* ordered Sn0.5Ge0.5O2 (No. 65): r²SCAN static dielectric constant 12.5
* K2Co(HPO3)2·2H2O (No. 12): r2SCAN+U and HSE06 static dielectric constant 6.4
* Cs2NaYCl6 (cesium sodium yttrium chloride) (No. 225): r2SCAN and r2SCAN+rVV10 static dielectric constant 7.3
* Zn2TiO4 (zinc titanium oxide) (No. 227): r²SCAN static dielectric constant 14.1 [lab value: Zn2TiO4 (alloy, Fd-3m): static permittivity 20 (dielectric resonator)]
* ordered Mg0.25Cd0.5Zn0.25S (No. 111): GGA-PBEsol static dielectric constant 8.7
* ordered BeGeAs1.5P0.5 (No. 5): r²SCAN static dielectric constant 11.8
* B1 KH: r²SCAN static dielectric constant 7.1
* BSF (P63mc): HSE06+D3 static dielectric constant 4.9
* Cr2ZrO8 (Pmn21): r²SCAN static dielectric constant 14.1
* CsHoZnTe3 (Cmcm): r2SCAN and r2SCAN+rVV10 static dielectric constant 11.4
* CdZr4(PO4)6 (No. 148): r²SCAN static dielectric constant 9.1
* AsSe2S3F (P1): r2SCAN+D3(BJ) (remark: doubtful) static dielectric constant 6.7
* Mg2CuAlSe4 (I-42m): GGA-PBEsol static dielectric constant 8.6
* PbZn3Te4 (lead zinc telluride) (No. 121): GGA-PBEsol (remark: doubtful) static dielectric constant 13.6
* Ba4B2ON4 (No. 64): r²SCAN static dielectric constant 17.4
* Be2(BO3)F (R-3c): r²SCAN static dielectric constant 4.1
* Ca2ZnN2 (calcium zinc nitride) (No. 139): r²SCAN static dielectric constant 14.0
* LuPS4 (No. 14): r2SCAN and r2SCAN+rVV10 static dielectric constant 7.9
* K2Mo3O10 (potassium molybdenum oxide) (No. 15): r²SCAN static dielectric constant 8.5 [lab value: static permittivity 5.6 (ceramic, microwave frequency, sintered at 520 °C)]
* defect chalcopyrite ZnIn2Se4: r2SCAN and r2SCAN+rVV10 static dielectric constant 10.2
* LiRhS2 (lithium rhodium sulfide) (No. 164): r²SCAN static dielectric constant 16.6
* cubic In2O3: r2SCAN+D3 static dielectric constant 10.4
* V7S8 (vanadium sulfide) (No. 2): PBEsol+U static dielectric constant 20.3
* Zn2GaPN4 (I-4): r2SCANh static dielectric constant 9.6
* KRbPdO2 (potassium rubidium palladium oxide) (No. 12): GGA-PBEsol static dielectric constant 10.0
* KFeO2 (potassium iron oxide) (No. 33): r2SCAN+U, with HSE06's ε∞ static dielectric constant 7.9
* NaHBrI (No. 6): GGA-PBEsol static dielectric constant 8.8
* BaAl2Sb2O7 (No. 155): r²SCAN static dielectric constant 8.2
* Na2NiH6 (sodium nickel hydride) (No. 225): r²SCAN static dielectric constant 6.8
* ordered Sc0.4In0.4Al0.2N (No. 160): GGA-PBEsol static dielectric constant 38.3
* Rb2OsO2F4 (No. 12), +0.75% shear strain between [010] and [100]: r2SCAN+D3(BJ)-ATM static dielectric constant 7.0
* wolframite-type MgWO4 (No. 13): PBE0 static dielectric constant 13.5 [lab value: static permittivity 18 (298 K, component eps11, 5-500 kHz)]